[LDA] GaTa2C MAX phase: density of states within about 0.2 eV of the Fermi level = 0.393 states/eV per atom
[r²SCAN] AgSrO2 in P4/mmm, #123, uniaxial strain ε = -0.8% along [001]: density of states within about 0.2 eV of the Fermi level = 0.154 states/eV per atom, mean Fermi velocity = 8.353 10⁵ m/s, energy relative to the unstrained cell = 0.405 meV/atom, uniaxial stress, positive in tension = -1.113 GPa
[r²SCAN] Pd2Ru3Ta3 in Pmmm, #47, -1.5% (100) biaxial strain: density of states within about 0.2 eV of the Fermi level = 0.691 states/eV per atom, energy relative to the unstrained cell = 8.497 meV/atom, mean in-plane stress, positive in tension = -6.011 GPa
[HSE] ordered Pd2In0.5Ga0.5Al2 in C2/m, #12, at 6 GPa: density of states within about 0.2 eV of the Fermi level = 0.208 states/eV per atom
[OFR2] Sc3AsS in P21/m, #11: density of states within about 0.2 eV of the Fermi level = 0.591 states/eV per atom
[r²SCAN] Ag6SrAs2 in P4/mmm, #123: density of states within about 0.2 eV of the Fermi level = 0.314 states/eV per atom
[HSE] CoLaAs2 in P4/nmm, #129: density of states within about 0.2 eV of the Fermi level = 0.357 states/eV per atom, spin polarisation near the Fermi level = 3.25 %, largest spin moment on one atom = 0.770 μB
[r2SCAN+SOC] Re2TaS5Se in P3m1, #156: density of states within about 0.2 eV of the Fermi level = 0.583 states/eV per atom, largest spin moment on one atom = 0.656 μB, largest orbital moment on one atom, in size = 0.211 μB
[TM] Sn2Ag5 in P-1, #2, ε_biax = +1.6% in the (010) plane, all other strains zero: density of states within about 0.2 eV of the Fermi level = 0.330 states/eV per atom
[GGA-PBEsol] SrLaGa4 in I-4m2: density of states within about 0.2 eV of the Fermi level = 0.781 states/eV per atom, shear modulus (Hill average) = 34.55 GPa, Young's modulus (Hill average) = 87.12 GPa, elastic constant C11 = 81.81 GPa, elastic constant C12 = 59.39 GPa, elastic constant C13 = 31.88 GPa
[GGA-PBEsol] Mo4Ta3(101) in I4/mmm, #139, 9.5 Å thick film: density of states within about 0.2 eV of the Fermi level = 1.085 states/eV per atom
[AM05] RuCs2Cl5Br in I4mm, #107, uniaxial strain ε = -0.75% along [100]: density of states within about 0.2 eV of the Fermi level = 0.765 states/eV per atom, spin polarisation near the Fermi level = -99.98 %, largest spin moment on one atom = 1.410 μB
[HSE] Y3ScIn4, (110) film, about 10 Å thick, with Ga for the outermost In: density of states within about 0.2 eV of the Fermi level = 0.492 states/eV per atom
[r²SCAN] C15b Laves phase SnCu4Mg, +2% (001) biaxial strain: density of states within about 0.2 eV of the Fermi level = 0.149 states/eV per atom, energy relative to the unstrained cell = 6.915 meV/atom, mean in-plane stress, positive in tension = 3.693 GPa
[HSE] VTa5 in Cmmm, #65, +2.25% (010) biaxial strain: density of states within about 0.2 eV of the Fermi level = 1.048 states/eV per atom, energy relative to the unstrained cell = 12.43 meV/atom, mean in-plane stress, positive in tension = 5.210 GPa
[r²SCAN] MnTaTi2(110) in P4/mmm, #123, 4.2 Å thick film: density of states within about 0.2 eV of the Fermi level = 1.070 states/eV per atom
[LDA] zirconium monogermanide (ZrGe) in Cmcm, #63, ε_biax = +3% in the (001) plane, all other strains zero: density of states within about 0.2 eV of the Fermi level = 0.372 states/eV per atom, mean Fermi velocity = 4.189 10⁵ m/s, energy relative to the unstrained cell = 30.44 meV/atom, mean in-plane stress, positive in tension = 8.552 GPa
[TM] antifluorite Be2Si: density of states within about 0.2 eV of the Fermi level = 0.148 states/eV per atom
[LDA] HfPtSe4 in C2/m: density of states within about 0.2 eV of the Fermi level = 0.132 states/eV per atom
[LDA] SrMgAu in Pnma, (001) surface, 4.5 Å film: density of states within about 0.2 eV of the Fermi level = 0.574 states/eV per atom
[GGA-PBEsol] Ag3RhSc4 in P4/mmm, #123: density of states within about 0.2 eV of the Fermi level = 0.876 states/eV per atom
[HSE] SnBa3N in Pm-3m, #221: density of states within about 0.2 eV of the Fermi level = 1.276 states/eV per atom
[r²SCAN] GaMg3La4 in R-3m, #166, uniaxial strain ε = -1.5% along [1-100]: density of states within about 0.2 eV of the Fermi level = 1.037 states/eV per atom, energy relative to the unstrained cell = 1.170 meV/atom, uniaxial stress, positive in tension = -0.865 GPa
[LDA] L21 AlCo2Ti, uniaxially strained by +3% along [001], zero transverse strain: density of states within about 0.2 eV of the Fermi level = 0.870 states/eV per atom, mean Fermi velocity = 2.389 10⁵ m/s, spin polarisation near the Fermi level = 7.75 %, largest spin moment on one atom = 0.160 μB [experiment: unstrained AlCo2Ti (Fm-3m): ordered moment 0.35 μB (for Co)]